[DFT (r2SCAN)] RbBiSb [C2/m]: bulk modulus B_0 = 7 GPa
[DFT (r2SCAN)] Zr2SnC MAX phase: bulk modulus B_0 = 138 GPa
[DFT (LDA)] Li2MnCl4 [I-42m, tetragonal]: bulk modulus B_0 = 18 GPa
[DFT (r2SCAN)] Cd2AgInS4 [Cm, monoclinic]: bulk modulus B_0 = 58 GPa
[DFT (r2SCAN)] η-carbide-type Ti4Ir2O: bulk modulus B_0 = 221 GPa; vs measured: bulk modulus = 251.8 GPa
[DFT (r2SCAN)] CaAg2RhF8 [P2/m, monoclinic]: bulk modulus B_0 = 38 GPa
[DFT (r2SCAN)] TbPdSb [P63/mmc]: bulk modulus B_0 = 95 GPa
[DFT (r2SCAN)] FeCrO3 [R3c, rhombohedral]: bulk modulus B_0 = 224 GPa